First-principles data

[r²SCAN] barium calcium carbonate (BaCa(CO3)2) [P21/m]: volume = 13.3 Å3/atom [expt.: volume 13.32 Å³/atom (diffraction)]
[PBEsol] Ti-W-Zn compound Ti5WZn2 [I4/mmm]: volume = 15.5 Å3/atom
[r²SCAN] rhombohedral barium cyanamide: volume = 20.0 Å3/atom
[r²SCAN+SOC] CsZnTlF4 (cesium zinc thallium fluoride) [I4mm], ε_[001] = +3%, uniaxial: volume = 18.6 Å3/atom
[MACE-MPA-0 (machine-learned potential)] Hf-Ti-V-Pd compound HfTiV2Pd12 [I4/mmm]: volume = 15.3 Å3/atom
[r²SCAN+rVV10] CuAu2AlTe4 (copper gold aluminum telluride) [I-42m]: volume = 28.2 Å3/atom
[PBEsol] Ca4Ir2Rh2AlGa [C2]: volume = 19.9 Å3/atom
[r²SCAN] Mg-Pd-Bi compound Mg2PdBi2 [Ibam]: volume = 24.2 Å3/atom
[PBEsol] Mg2Cu [P4/mmm]: volume = 19.7 Å3/atom [expt.: Mg2Cu (Fddd): volume 18.22 Å³/atom (diffraction)]
[MACE-MPA-0 (machine-learned potential)] LaRu2Ge2 (lanthanum ruthenium germanide) [I4/mmm]: volume = 19.3 Å3/atom
[PET-MAD-S 1.6 (machine-learned potential)] Ba2MgHgAs4 (barium magnesium mercury arsenide) [I-4m2]: volume = 27.0 Å3/atom
[r²SCAN+U] Fischer's salt (K3Co(NO2)6): volume = 12.9 Å3/atom [expt.: volume 13.01 Å³/atom (diffraction)]
[r²SCAN] Zr-Ti-Ta-Nb compound ZrTiTaNb [F-43m]: volume = 19.1 Å3/atom
[r²SCAN] CuCrGeS4 [Imma]: volume = 17.5 Å3/atom
[r²SCAN+rVV10] CrZrSe4 (chromium zirconium selenide) [P3m1]: volume = 23.5 Å3/atom
[r²SCAN+rVV10] Bi4CdS7 [Cm]: volume = 25.0 Å3/atom
[r²SCAN] V-Ni-Ru compound V3NiRu4 [I4/mmm]: volume = 13.1 Å3/atom
[r²SCAN] Ca-Hf-Pd compound CaHf2Pd3 [P4/mmm]: volume = 19.7 Å3/atom
[r²SCAN] HfZr3Bi2As2 (hafnium zirconium bismuth arsenide) [P3m1]: volume = 22.9 Å3/atom
[rev-vdW-DF2] WMoSe2Te2 [C2/m]: volume = 22.9 Å3/atom
[r²SCAN-L] AlGaN2 (aluminum gallium nitride) [R3m]: volume = 10.9 Å3/atom
[r²SCAN] Pd7GaP2 (palladium gallium phosphide) [I4/mmm]: volume = 14.9 Å3/atom
[r²SCAN] barium metaniobate (BaNb2O6) [C2221]: volume = 13.8 Å3/atom [expt.: volume 13.76 Å³/atom (diffraction)]
[PBEsol] SbAl2NAs2 [Imm2]: volume = 20.3 Å3/atom